Calculated properties

Calculations on orthorhombic CoF8Ge [Imm2] with r2SCAN yield a largest atomic moment of 2.12 μB, a magnetisation of 0.00 T and a lead of parallel spins over the best other order of -8 meV per magnetic atom. Calculations on C15 ZrZn2 [Fd-3m] with r2SCAN yield a largest atomic moment of 0.70 μB, a magnetisation of 0.26 T, a size of the spin polarisation at Fermi level of 12 % and a lead of parallel spins over the best other order of 51 meV per magnetic atom. Measurements on ZrZn2 (Fd-3m) find a saturation magnetisation of 0.04 T. With r2SCAN, we obtain for Mn2RhAu2 [I4/mmm] a largest atomic moment of 4.04 μB, a magnetisation of 0.00 T, a size of the spin polarisation at Fermi level of 0.0 % and a lead of parallel spins over the best other order of -9 meV per magnetic atom. With r²SCAN+rVV10, we obtain for tetragonal Ca5Sb2Sn [I4/mcm] a largest atomic moment of 0.14 μB, a magnetisation of 0.05 T, a size of the spin polarisation at Fermi level of 73 % and a lead of parallel spins over the best other order of 121 meV per magnetic atom. Calculations on monoclinic Br2Cl4TcV [C2] with r2SCAN yield a largest atomic moment of 2.20 μB, a magnetisation of 0.00 T and a lead of parallel spins over the best other order of -92 meV per magnetic atom. Calculations on orthorhombic CrSbSe3 (chromium antimony triselenide) [Pnma] with r²SCAN+rVV10 yield a largest atomic moment of 2.91 μB, a magnetisation of 0.30 T and a lead of parallel spins over the best other order of 2 meV per magnetic atom. Experiment gives CrSbSe3 (Pnma) a net moment of 0.6 μB/atom (at 1.8 K, by magnetometry, on a polycrystal). With r²SCAN+rVV10, we obtain for rhombohedral Na3Ni4Se8 [R-3m] a largest atomic moment of 0.84 μB, a magnetisation of 0.11 T, a size of the spin polarisation at Fermi level of 92 % and a lead of parallel spins over the best other order of 8 meV per magnetic atom. With r²SCAN+U, we obtain for NiMo2O7 [C2] a largest atomic moment of 1.71 μB, a magnetisation of 0.00 T and a lead of parallel spins over the best other order of -3 meV per magnetic atom. Calculations on rhombohedral I4MnPb [R-3m] with r²SCAN+rVV10 yield a largest atomic moment of 4.60 μB, a magnetisation of 0.26 T and a lead of parallel spins over the best other order of 0.0 meV per magnetic atom. Calculations on monoclinic BMgMnO4 [P21/c] with r²SCAN+U+rVV10 yield a largest atomic moment of 3.32 μB, a magnetisation of 0.00 T and a lead of parallel spins over the best other order of -35 meV per magnetic atom. With r2SCAN, we obtain for rhombohedral CaLa3Te2Zn4 [R-3m] a largest atomic moment of 0.11 μB, a magnetisation of 0.05 T, a size of the spin polarisation at Fermi level of 5 % and a lead of parallel spins over the best other order of 17 meV per magnetic atom. With r2SCAN, we obtain for trigonal NiTe6Ti3 [P-31c] a largest atomic moment of 0.75 μB, a magnetisation of 0.01 T and a size of the spin polarisation at Fermi level of 55 %. Calculations on orthorhombic Co2NiTi [Cmcm] with r2SCAN yield a largest atomic moment of 1.52 μB, a magnetisation of 0.56 T, a size of the spin polarisation at Fermi level of 62 % and a lead of parallel spins over the best other order of 5 meV per magnetic atom. With r2SCAN, we obtain for LiMgZrF6 [P312] a largest atomic moment of 0.44 μB, a magnetisation of 0.00 T and a lead of parallel spins over the best other order of -13.2 meV per magnetic atom. With r2SCAN, we obtain for Sr3CoMnO7 [I4mm] (remark: the magnetic order is undecided) a largest atomic moment of 2.51 μB, a magnetisation of 0.00 T, a size of the spin polarisation at Fermi level of 0.0 % and a lead of parallel spins over the best other order of -6 meV per magnetic atom. Calculations on orthorhombic FeOCl (iron(III) oxychloride) [Imm2] with r²SCAN+U yield a largest atomic moment of 3.80 μB, a magnetisation of 0.00 T and a lead of parallel spins over the best other order of -188 meV per magnetic atom. With r2SCAN, we obtain for Zr2Ti2MoCu [P4/nmm] (remark: the magnetic order is undecided) a largest atomic moment of 0.26 μB, a magnetisation of 0.05 T, a size of the spin polarisation at Fermi level of 7 % and a lead of parallel spins over the best other order of 1 meV per magnetic atom. With PBE, we obtain for monoclinic Mn2Na2S3 [P21/m] a largest atomic moment of 3.39 μB, a magnetisation of 0.00 T and a lead of parallel spins over the best other order of -551 meV per magnetic atom. Calculations on orthorhombic B2CoV2 [Cmmm] with PBE yield a largest atomic moment of 1.26 μB, a magnetisation of 0.45 T, a size of the spin polarisation at Fermi level of 2 % and a lead of parallel spins over the best other order of 13 meV per magnetic atom. With r2SCAN, we obtain for trigonal H3Rh2 [P-3m1] (remark: the magnetic order is undecided) a largest atomic moment of 0.27 μB, a magnetisation of 0.00 T, a size of the spin polarisation at Fermi level of 0.0 % and a lead of parallel spins over the best other order of -2 meV per magnetic atom. Calculations on rhombohedral Fe3O8V3 [R-3m] with r2SCAN yield a largest atomic moment of 3.65 μB, a magnetisation of 0.55 T and a size of the spin polarisation at Fermi level of 100 %. With r²SCAN+rVV10, we obtain for tetragonal SbSeU [P4/nmm] (remark: the magnetic order is undecided) a largest atomic moment of 2.57 μB, a magnetisation of 0.42 T, a size of the spin polarisation at Fermi level of 75 % and a lead of parallel spins over the best other order of 2 meV per magnetic atom. In the lab, it shows an ordered moment of 1.5 μB (ZrSiS type, for U) and a saturation moment per atom of 0.56 μB (5 K, spontaneous moment from easy-axis magnetisation). With r2SCAN, we obtain for VFeSb [F-43m] a largest atomic moment of 1.84 μB, a magnetisation of 0.00 T and a size of the spin polarisation at Fermi level of 97 %. With r2SCAN, we obtain for hexagonal N3OsSr3 [P63/m] a largest atomic moment of 0.55 μB, a magnetisation of 0.00 T and a lead of parallel spins over the best other order of -36 meV per magnetic atom. Calculations on MnP-type iron monoarsenide with r2SCAN yield a largest atomic moment of 2.03 μB, a magnetisation of 0.00 T, a size of the spin polarisation at Fermi level of 0.0 % and a lead of parallel spins over the best other order of -148 meV per magnetic atom. Measurements on FeAs (Pnma) find an ordered moment of 0.5 μB (orthorhombic MnP-type, powder, for Fe, 12 K, neutron diffraction). Calculations on monoclinic F7MnSi [P21] with r²SCAN+U+rVV10 yield a largest atomic moment of 3.16 μB, a magnetisation of 0.00 T and a lead of parallel spins over the best other order of -1 meV per magnetic atom. Calculations on Ba2CrNpO6 [P4/mbm] with r2SCAN yield a largest atomic moment of 2.42 μB, a magnetisation of 0.00 T and a lead of parallel spins over the best other order of -35 meV per magnetic atom. With r2SCAN, we obtain for rhombohedral BaC2FeO6 [R-3] a largest atomic moment of 3.42 μB, a magnetisation of 0.00 T and a lead of parallel spins over the best other order of -17 meV per magnetic atom. With r²SCAN+U, we obtain for Li3V2OF7 [Cm] a largest atomic moment of 1.50 μB, a magnetisation of 0.00 T and a lead of parallel spins over the best other order of -1 meV per magnetic atom. Calculations on HfMnCo2H [P42/mmc] with r2SCAN yield a largest atomic moment of 3.46 μB, a magnetisation of 1.19 T, a size of the spin polarisation at Fermi level of 88 % and a lead of parallel spins over the best other order of 156 meV per magnetic atom. Calculations on hexagonal KVF3 (potassium vanadium trifluoride) [P63/mmc] with r2SCAN yield a largest atomic moment of 2.23 μB and a magnetisation of 0.44 T. Calculations on orthorhombic Cu2O3Zn [F222] with r2SCAN yield a largest atomic moment of 0.61 μB, a magnetisation of 0.00 T and a lead of parallel spins over the best other order of -26 meV per magnetic atom.